Simulation summary

compound & symmetry & case & theory & remark & result & lab value \\
\hline
W$_5$S$_7$Se$_3$ & - & Te$_{\mathrm{S}}$ defect (site 3 of 7) in a sheet, 1 in 14 & r2SCAN meta-GGA & - & calculated largest gap near E$_F$ 1.783 eV; calculated electronic gap between occupied and empty levels 1.783 eV & - \\
CsCl-type TlBr & Pm$\bar{3}$m & on the r2SCAN+rVV10 structure & HISS & - & calculated energy band gap 2.68 eV & band gap = 2.68 eV \\
tetragonal AgAlSnTe$_4$ & I$\bar{4}$ & at 600 K & r2SCAN+rVV10 & - & phonon thermal conductivity (κ$_{ph}$) 1.0 W m⁻¹ K⁻¹; κ$_L$ (isotopically pure) 1.0 W m⁻¹ K⁻¹; polycrystalline lattice thermal conductivity (100 nm grain size) 0.74 W m⁻¹ K⁻¹; lattice heat diffusivity 0.80 mm²/s; constant-volume heat capacity 1.24 MJ/(m³ K); anharmonic phonon line width in % of frequency (heat-capacity-weighted average) 4.5 & - \\
orthorhombic LaSiP & Cmcm & - & r2SCAN meta-GGA & - & La 5d projected DOS at the Fermi level (states/eV per La atom) 0.27; La 4f projected DOS at the Fermi level (states/eV per La atom) 0.074; Si 3p projected DOS at the Fermi level (states/eV per Si atom) 0.15; P 3p projected DOS at the Fermi level (states/eV per P atom) 0.070 & - \\
Y6PtSb2 & P-62m & - & r2SCAN+rVV10 & - & Y 4d projected DOS at the Fermi level (states/eV per Y atom) 0.70; Pt 5d projected DOS at the Fermi level (states/eV per Pt atom) 0.14; Sb 5s projected DOS at the Fermi level (states/eV per Sb atom) 0.010; Sb 5p projected DOS at the Fermi level (states/eV per Sb atom) 0.084 & - \\
zinc rhodium oxide (111) covered by platinum silicide (100) & - & - & r2SCAN+rVV10 & - & d$_{min}$ (film–substrate) 1.71 Å; interface dipole (ID) 1.50 eV & - \\
orthorhombic SrPdBi & Pnma & - & r2SCAN+rVV10 & - & reflectance dip wavelength 660 nm; reflectance R(λ$_{dip}$) 29 % & - \\
orthorhombic SrPd$_3$Al$_5$ & Cmcm & - & r2SCAN meta-GGA & metallic, and in good metals electrons carry most of the heat & ratio of bulk modulus to shear modulus 2.45; speed of sound (longitudinal) 5.26 km s⁻¹; S-wave velocity V$_S$ 2.70 km s⁻¹; average sound velocity 3.03 km s⁻¹; θ$_D$ 339 K; minimum lattice thermal conductivity κ$_{min}$ 0.84 W m⁻¹ K⁻¹ & - \\
tetragonal HfAu & P4/nmm & - & GGA-PBEsol & - & bulk modulus B$_0$ 157 GPa & - \\
tetragonal BaAuAl$_2$Ge & I4mm & - & r2SCAN meta-GGA & - & Al quadrupolar coupling magnitude 7.78 MHz; highest nuclear quadrupole resonance frequency of aluminum 2.29 MHz; EFG tensor eigenvalue V$_{zz}$ for Ge 0.56 ×10²¹ V/m²; η of the EFG at Ge 0.00; Ge quadrupolar coupling magnitude 2.67 MHz; highest nuclear quadrupole resonance frequency of germanium 0.444 MHz & - \\
trigonal RbBiNiBr$_6$ & P312 & - & r2SCAN+U+rVV10 & - & electron DOS effective mass 10 m0; effective density of states in the conduction band at 300 K 7.9e+20 per cm³; splitting between the lowest CB and the next like-spin CB 0.02 eV; separation between the spin-up and spin-down conduction band minima 1.06 eV; m$_h$* 9.6 m0; hole density-of-states effective mass 12 m0 & - \\
tetragonal Nb$_4$MoSb$_4$ & I4/m & - & r2SCAN meta-GGA & - & EFG tensor eigenvalue V$_{zz}$ for Nb -3.31 ×10²¹ V/m²; η of the EFG at Nb 0.69; Nb quadrupolar coupling magnitude 25.6 MHz; highest nuclear quadrupole resonance frequency of niobium 4.10 MHz; EFG tensor eigenvalue V$_{zz}$ for Mo -5.07 ×10²¹ V/m²; η of the EFG at Mo 0.00 & - \\
tetragonal BaAg$_4$Te$_3$ & P4/mmm & - & r2SCAN+rVV10 & - & maximum phonon wavenumber 145 1/cm; highest LO phonon frequency at Γ 145 1/cm; centroid of the phonon DOS 76 1/cm; Debye characteristic temperature from the first moment of the phonon spectrum 146 K; largest gap in the phonon spectrum 0 1/cm; zero-point energy 14.1 meV per atom & - \\
orthorhombic YOsIr(0 0 1) surface & Amm2 & - & r2SCAN meta-GGA & - & surface formation energy 2.37 J/m2 & - \\
cubic Ta$_3$Sb & Pm$\bar{3}$n & - & GGA-PBEsol & - & formation enthalpy -0.16 eV/atom & - \\
MoFe$_2$ Laves phase & P6$_3$/mmc & - & r2SCAN meta-GGA & metallic, and in good metals electrons carry most of the heat & ratio of bulk modulus to shear modulus 1.90; speed of sound (longitudinal) 6.26 km s⁻¹; S-wave velocity V$_S$ 3.48 km s⁻¹; average sound velocity 3.88 km s⁻¹; θ$_D$ 490 K; minimum lattice thermal conductivity κ$_{min}$ 1.3 W m⁻¹ K⁻¹ & - \\